{"compound": "zinc-blende InP", "space_group": "F-43m", "method": "HSE06 hybrid DFT", "calculated band gap [eV]": 1.42, "experimental value": "band gap 1.35 eV (300 K)"}
{"compound": "Au6Cu5Hf", "space_group": "Immm, orthorhombic", "method": "r2SCAN meta-GGA", "Im ε_inter at ħω = 0.5 eV": 101, "Im ε_inter at ħω = 0.75 eV": 61, "Im ε_inter at ħω = 1 eV": 39, "Im ε_inter at ħω = 1.25 eV": 25, "Im ε_inter at ħω = 1.5 eV": 22, "Im ε_inter at ħω = 2 eV": 19}
{"compound": "Tm2Ti2O7", "space_group": "Fd-3m", "method": "r2SCAN meta-GGA", "frequency ω of the strongest infrared-active mode [cm-1]": 375, "intensity of the strongest IR band [km/mol]": 5425, "summed IR intensity ΣI_IR [km/mol]": 18737, "maximum polar LO phonon wavenumber [cm-1]": 735}
{"compound": "GeNb2SiSb2", "space_group": "P-4m2, tetragonal", "method": "r2SCAN meta-GGA", "unit-cell edge length a [Å]": 3.692, "c-axis lattice parameter [Å]": 8.228, "density ρ [g/cc]": 7.849, "average nearest-neighbor distance [Å]": 2.730}
{"compound": "ZnSb2F8", "space_group": "C2/m, monoclinic", "system": "element: F, site: F2", "method": "BSE on r²SCAN", "energy of the first F K-edge peak below the conduction band minimum (BSE) [eV]": 1.9, "linear dichroism in F K-edge XAS [Mb]": 3.99}
{"compound": "wurtzite gallium nitride", "space_group": "P63mc, hexagonal", "system": "(Zn(Ga)–V(N)) defect complex", "method": "HSE06 hybrid DFT", "metastable charge-state transition level (+2/+1) referenced to the VBM [eV]": 0.97, "metastable charge-state transition level (+2/+1) under the CBM [eV]": 2.23, "metastable charge-state transition level (+1/0) referenced to the VBM [eV]": 0.83, "metastable charge-state transition level (+1/0) under the CBM [eV]": 2.37}
{"compound": "AuLuOS", "space_group": "Cmme, orthorhombic", "method": "HSE06 hybrid DFT", "enthalpy of formation [eV/atom]": -1.97}
{"compound": "SrZnP", "space_group": "Pnma", "method": "r2SCAN meta-GGA", "mean atomic volume [Å^3/atom]": 24.4}
{"compound": "MgMnVS4", "space_group": "Imm2", "method": "r2SCAN meta-GGA", "per-axis rms displacement of Mg atoms from equilibrium at 0 K [Å]": 0.058, "per-axis rms displacement of Mn atoms from equilibrium at 0 K [Å]": 0.045, "per-axis rms displacement of V atoms from equilibrium at 0 K [Å]": 0.045, "per-axis rms displacement of S atoms from equilibrium at 0 K [Å]": 0.053}
{"compound": "cuprous oxide", "space_group": "P21/m, monoclinic", "method": "r2SCAN meta-GGA", "remark": "has imaginary modes; may be too low, without LO-TO splitting", "phonon cutoff frequency [cm-1]": 640}
{"compound": "InSc2YN4", "space_group": "Pmmm, orthorhombic", "system": "+2.25% biaxial strain in the (010) plane", "method": "r2SCAN meta-GGA", "unit-cell edge length a [Å]": 3.370, "cell length b [Å]": 4.630, "c-axis lattice parameter [Å]": 6.665, "density ρ [g/cc]": 5.583, "average nearest-neighbor distance [Å]": 2.315, "shortest Y–neighbor distance in the first coordination shell [Å]": 2.315}
{"compound": "AlMo3B4", "space_group": "Pmmm, orthorhombic", "method": "r2SCAN meta-GGA", "ε′(633 nm)": 8.9, "imaginary part of the relative permittivity at 633 nm": 27}
{"compound": "BiMnF5", "space_group": "C2/c", "method": "r²SCAN+U", "electron effective mass at 3° from the c axis [m₀]": 0.72, "electron effective mass m* along a direction tilted 3° from the reciprocal axis a* [m₀]": 1.2, "me* along b [m₀]": 1.9}
{"compound": "GeVTe6", "space_group": "C2/m, monoclinic", "method": "r²SCAN+rVV10", "nearest-neighbour Ge–V distance [Å]": 2.58, "nearest-neighbour Ge–Te distance [Å]": 2.73, "nearest-neighbour Te–Te distance [Å]": 2.75, "nearest-neighbour V–Te distance [Å]": 2.77}
{"compound": "PbGe", "space_group": "Cm", "system": "at 3 GPa", "method": "HSE06 hybrid DFT", "density of electronic states g(E) within roughly 0.2 eV on either side of the Fermi level [states/eV per atom]": 0.147}
{"compound": "GaAl3BAs5", "space_group": "R3m", "method": "r2SCAN meta-GGA", "calculated Eg (direct) [eV]": 0.516}
{"compound": "FeCrH", "space_group": "Pmma, orthorhombic", "system": "+0.75% biaxial strain in the (100) plane", "method": "r2SCAN meta-GGA", "calculated band gap [eV]": 0.00}
{"compound": "RaUP2O8", "space_group": "C2/c, monoclinic", "method": "r²SCAN+U shifted to the HSE06 gap", "direct absorption edge (α = 1 μm⁻¹) [eV]": 3.71, "calculated absorption onset relative to the band gap [eV]": 0.35, "direct absorption edge (α = 10 μm⁻¹) [eV]": 6.20, "direct-transition absorption coefficient α(589 nm) [per μm]": 0.00, "theoretical maximum power conversion efficiency of a 0.5 μm thick solar cell from direct absorption [%]": 0.7}
{"compound": "LaAg9Zn3", "space_group": "P-1", "system": "Pb substituting for Ag (10-fold site), 1 in 18", "method": "N12", "remark": "doubtful: it includes the strain energy of another functional's geometry", "substitutional energy [eV]": 0.49}
{"compound": "KFe(NO3)(PO4)", "space_group": "P-1", "method": "r²SCAN+U", "enthalpy of formation [eV/atom]": -1.73}
{"compound": "single-layer α-In2Se3 (octahedral indium down) contacted by gold(111)", "method": "r²SCAN+rVV10 with HSE06 band edges", "remark": "this method failed a lab check: a barrier's change between two contacts, against spectra", "n-type SBH [eV]": -0.425, "p-type SBH [eV]": 1.96}
{"compound": "GaZr2Si", "space_group": "P21/m, monoclinic", "method": "r2SCAN meta-GGA", "free-carrier plasma energy without interband screening [eV]": 3.69, "smallest eigenvalue of the unscreened plasma frequency tensor [eV]": 2.68, "lowest plasmon frequency [eV]": 16.85, "solar absorptance of an opaque sample [%]": 49, "T_lum (film thickness 10 nm) [%]": 26, "hyperbolic window width [eV]": 0.00}
{"compound": "C7H16F3NO3S", "space_group": "P-1, triclinic", "method": "rVV10", "mean atomic volume [Å^3/atom]": 9.4, "experimental value": "volume 10.01 Å³/atom (173 K, diffraction)"}
{"compound": "CuRe2O8", "space_group": "P-1", "method": "r²SCAN+U+rVV10", "mean atomic volume [Å^3/atom]": 15.2}
{"compound": "bilayer with CdPSe3 on top of tin monosulfide", "method": "r²SCAN+rVV10 with HSE06 band edges", "conduction band discontinuity ΔEc (positive if higher in the top layer) [eV]": -0.871}
{"compound": "ScPaBa2As4", "space_group": "P2/m, monoclinic", "method": "r²SCAN+rVV10 shifted to the HSE06 gap", "refractive index at 47° from [001] at a wavelength of 589 nm": 3.36, "refractive index along the b axis at 589 nm": 3.74, "589 nm refractive index along an indicatrix axis inclined at 29° to a": 4.22}
{"compound": "BeLa2BaO5", "space_group": "P21/c, monoclinic", "method": "r2SCAN meta-GGA", "electron Fröhlich coupling constant": 4.51, "conduction-band polaron binding energy [meV]": 295, "hole Fröhlich parameter αh": 4.01, "hole polaron stabilization energy [meV]": 261, "mean energy of the longitudinal polar phonons [meV]": 61}
{"compound": "Ga3Ni2Y", "space_group": "P6/mmm, hexagonal", "method": "r2SCAN meta-GGA", "(ρλ)_max (worst transport axis) [×10⁻¹⁶ Ω m²]": 12.5}
{"compound": "SrMo2(PO4)3", "space_group": "P-1", "method": "r²SCAN+U and HSE06", "εs": 9.5}
{"compound": "AlBi2ScO6", "space_group": "P21/c, monoclinic", "method": "r2SCAN meta-GGA", "unit-cell edge length a [Å]": 5.446, "cell length b [Å]": 5.612, "c-axis lattice parameter [Å]": 9.507}
{"compound": "rock salt germanium monosulfide", "space_group": "Fm-3m, cubic", "method": "HSE06 hybrid DFT", "calculated band gap [eV]": 0.10, "experimental value": "GeS (Pnma): band gap 1.8 eV (300 K)"}
{"compound": "a-Si0.5Al0.39Y0.11O1.75", "method": "r²SCAN+rVV10", "remark": "a learned potential made the glass", "density ρ [g/cc]": 2.924, "Young's modulus [GPa]": 90.0, "average number of nearest neighbors per cation": 4.40, "mean bond length ⟨d⟩ [Å]": 1.793, "energy of formation ΔEf [eV/atom]": -3.13}